Q: What does PBEsol+SOC give for NpP (P6₃/mmc, No. 194)?
A: The near-Fermi-level density of states (DOS, window half-width ≈ 0.2 eV) is 1.554 states/eV per atom, the largest single-site spin moment (m_max) is 3.170 μ_B, the largest single-atom μ_orb (magnitude) is 2.684 μ_B and the ΔE relative to the B1 phase is 216.1 meV/atom.
As measured, NpP (NaCl type, Fm-3m) has an ordered moment of 2.3 μB (for Np, larger of two moments in 3+3- structure).

Q: What does HSE06 hybrid DFT give for CuNi₃ (I4/mmm, No. 139) (remark: doubtful: the run may have ended in a false, metastable or unconverged electronic or spin state)?
A: The near-Fermi-level density of states (DOS, window half-width ≈ 0.2 eV) is 0.436 states/eV per atom, the spin polarization around the Fermi energy is -51.73 % and the largest single-site spin moment (m_max) is 0.856 μ_B.

Q: What does BLYP give for HfZrGeN (P-6m2)?
A: The near-Fermi-level density of states (DOS, window half-width ≈ 0.2 eV) is 0.406 states/eV per atom.

Q: What does HISS give for UAsTe (P4/nmm, No. 129) ((001) in-plane biaxial strain of +1.5%)?
A: The near-Fermi-level density of states (DOS, window half-width ≈ 0.2 eV) is 0.233 states/eV per atom, the spin polarization around the Fermi energy is 18.22 %, the largest single-site spin moment (m_max) is 2.004 μ_B, the strain energy is 4.647 meV/atom and the average in-plane normal stress (+ tensile, − compressive) is 1.998 GPa.
Experimentally, unstrained UAsTe (I4/mmm) has an ordered moment of 1.29 μB (for U, neutron diffraction).

Task: estimate the optB86b-vdW+SOC result for Au₃Cr (Pm3̄m, No. 221).
Answer: near-Fermi-level density of states (DOS, window half-width ≈ 0.2 eV) 0.488 states/eV per atom, largest single-site spin moment (m_max) 3.675 μ_B and largest single-atom μ_orb (magnitude) 0.036 μ_B

Task: estimate the r2SCAN+rVV10 result for SnMoW (I4/mmm, No. 139) (P = 4.5 GPa).
Answer: near-Fermi-level density of states (DOS, window half-width ≈ 0.2 eV) 0.269 states/eV per atom

Task: estimate the r2SCAN meta-GGA result for Pb₄PBiO (I4mm, No. 107).
Answer: near-Fermi-level density of states (DOS, window half-width ≈ 0.2 eV) 0.136 states/eV per atom

Q: What does DFT (PBEsol) give for AlIn2N2P (P3m1) (+3.38% shear strain between [11-20] and [1-100])?
A: The near-Fermi-level density of states (DOS, window half-width ≈ 0.2 eV) is 0.124 states/eV per atom, the strain energy is 2.523 meV/atom and the tangential stress is 1.391 GPa.

Task: estimate the r2SCAN meta-GGA result for the (0 0 1) surface plane of Ni₂PdPt₂Fe₂ (C2/m, No. 12) (film 11.7 angstroms in thickness).
Answer: near-Fermi-level density of states (DOS, window half-width ≈ 0.2 eV) 0.755 states/eV per atom, spin polarization around the Fermi energy -62.35 % and largest single-site spin moment (m_max) 3.468 μ_B

Q: What does r2SCAN meta-GGA give for Ir₃VTi₄ (I4/mmm, No. 139)?
A: The near-Fermi-level density of states (DOS, window half-width ≈ 0.2 eV) is 0.429 states/eV per atom.

Q: What does DFT-LDA give for CS2 (P-3m1)?
A: The near-Fermi-level density of states (DOS, window half-width ≈ 0.2 eV) is 0.366 states/eV per atom, the mean magnitude of the group velocity on the Fermi surface is 7.490 10⁵ m/s and the relative energy vs. the Pa3̄ polymorph is 830.2 meV/atom.

Task: estimate the optB88-vdW result for V2CSi (Pmn21) (on the lattice of Mo2CSi).
Answer: near-Fermi-level density of states (DOS, window half-width ≈ 0.2 eV) 0.596 states/eV per atom

Task: estimate the DFT-LDA result for ScSnTe (P4/nmm) (at 1 GPa).
Answer: near-Fermi-level density of states (DOS, window half-width ≈ 0.2 eV) 0.487 states/eV per atom

Task: estimate the PBEsol+SOC result for NbZr₂B₄ (Immm, No. 71).
Answer: near-Fermi-level density of states (DOS, window half-width ≈ 0.2 eV) 0.387 states/eV per atom

Task: estimate the optB88-vdW result for ε-Fe (under uniaxial strain of +3% in the [11̄00] direction, other dimensions fixed).
Answer: near-Fermi-level density of states (DOS, window half-width ≈ 0.2 eV) 1.330 states/eV per atom, mean magnitude of the group velocity on the Fermi surface 3.384 10⁵ m/s, strain energy 14.33 meV/atom and stress along the uniaxial loading direction (positive for tension) 14.39 GPa

Task: estimate the HSE06 hybrid DFT result for Al₃CuNi₄ (P4/mmm, No. 123).
Answer: near-Fermi-level density of states (DOS, window half-width ≈ 0.2 eV) 0.315 states/eV per atom

Task: estimate the optPBE-vdW result for RuPt2Li (P4/mmm) (on the lattice of RuPt2Au).
Answer: near-Fermi-level density of states (DOS, window half-width ≈ 0.2 eV) 1.017 states/eV per atom and mean magnitude of the group velocity on the Fermi surface 3.651 10⁵ m/s

Q: What does DFT (PBEsol) give for ordered Mg₀.₆₂₅Zn₀.₃₇₅ (Cmmm, No. 65)?
A: The near-Fermi-level density of states (DOS, window half-width ≈ 0.2 eV) is 0.340 states/eV per atom.

Task: estimate the DFT (PBEsol) result for InPt₂Mg (I4/mmm, No. 139) ((001) in-plane biaxial strain of -1.5%).
Answer: near-Fermi-level density of states (DOS, window half-width ≈ 0.2 eV) 0.214 states/eV per atom, mean magnitude of the group velocity on the Fermi surface 11.30 10⁵ m/s, strain energy 5.083 meV/atom and average in-plane normal stress (+ tensile, − compressive) -3.618 GPa

Task: estimate the DFT (PBEsol) result for NiAgO₂ (C2/c, No. 15).
Answer: near-Fermi-level density of states (DOS, window half-width ≈ 0.2 eV) 0.409 states/eV per atom, spin polarization around the Fermi energy 39.08 % and largest single-site spin moment (m_max) 0.600 μ_B
In the lab, NiAgO2 (2H hexagonal, charge-ordered sqrt3 x sqrt3 cell, P6322) shows an ordered moment of 1.522 μB (for Ni, 4 K, neutron powder diffraction).

Q: What does DFT (PBEsol) give for TaW₃B₄ (Amm2, No. 38) ((100) in-plane biaxial strain of +2%)?
A: The near-Fermi-level density of states (DOS, window half-width ≈ 0.2 eV) is 0.336 states/eV per atom, the strain energy is 15.85 meV/atom and the average in-plane normal stress (+ tensile, − compressive) is 11.81 GPa.

Task: estimate the HSE06 hybrid DFT result for CaAgYZn (P4mm) (remark: doubtful).
Answer: near-Fermi-level density of states (DOS, window half-width ≈ 0.2 eV) 0.606 states/eV per atom

Task: estimate the DFT (PBEsol) result for Sm₄SbSe₃ (I4/mmm, No. 139) (-3% biaxial strain parallel to (001), zero out-of-plane strain).
Answer: near-Fermi-level density of states (DOS, window half-width ≈ 0.2 eV) 4.646 states/eV per atom, spin polarization around the Fermi energy 98.30 %, largest single-site spin moment (m_max) 5.570 μ_B, strain energy 24.61 meV/atom and average in-plane normal stress (+ tensile, − compressive) -5.268 GPa

Task: estimate the DFT-LDA result for NbS (P6₃/mmc, No. 194) (wurtzite starting geometry) (remark: doubtful).
Answer: near-Fermi-level density of states (DOS, window half-width ≈ 0.2 eV) 1.057 states/eV per atom

Q: What does BLYP give for PbAu₂ (Fm3̄m, No. 225)?
A: The near-Fermi-level density of states (DOS, window half-width ≈ 0.2 eV) is 0.432 states/eV per atom and the mean magnitude of the group velocity on the Fermi surface is 7.349 10⁵ m/s.

Task: estimate the r2SCAN+SOC result for W2IrPt (I4/mmm).
Answer: near-Fermi-level density of states (DOS, window half-width ≈ 0.2 eV) 0.545 states/eV per atom, mean magnitude of the group velocity on the Fermi surface 5.130 10⁵ m/s and relative energy vs. the Pmm2 polymorph 43.69 meV/atom

Q: What does r2SCAN meta-GGA give for a slab cut parallel to the (112̄0) plane of CrLaAs₂ (around 8 Å in thickness, indices relative to the ordered structure's axes)?
A: The near-Fermi-level density of states (DOS, window half-width ≈ 0.2 eV) is 0.317 states/eV per atom, the spin polarization around the Fermi energy is 50.39 % and the largest single-site spin moment (m_max) is 3.404 μ_B.

Task: estimate the DFT (PBEsol) result for a (001) film of ZrTaSi (about 7 Å thick (on the ordered crystal's own axes), with Hf for the outermost Zr).
Answer: near-Fermi-level density of states (DOS, window half-width ≈ 0.2 eV) 0.587 states/eV per atom

Q: What does r2SCAN meta-GGA give for the (1 1 0) surface plane of CoIrHfSc (F4̄3m, No. 216) (film 4.5 angstroms in thickness)?
A: The near-Fermi-level density of states (DOS, window half-width ≈ 0.2 eV) is 0.847 states/eV per atom, the spin polarization around the Fermi energy is -32.46 % and the largest single-site spin moment (m_max) is 1.402 μ_B.

Task: estimate the HSE06 hybrid DFT result for CsCl-type RuV.
Answer: near-Fermi-level density of states (DOS, window half-width ≈ 0.2 eV) 1.171 states/eV per atom and mean magnitude of the group velocity on the Fermi surface 4.053 10⁵ m/s

Task: estimate the DFT (PBEsol) result for HfCe₂N₂S₂ (I4/mmm, No. 139) (remark: doubtful).
Answer: near-Fermi-level density of states (DOS, window half-width ≈ 0.2 eV) 1.913 states/eV per atom

Task: estimate the DFT-LDA result for an atomically thin sheet of Ti₂PSe₂ (parallel bilayer, Se-on-P stacking).
Answer: near-Fermi-level density of states (DOS, window half-width ≈ 0.2 eV) 0.417 states/eV per atom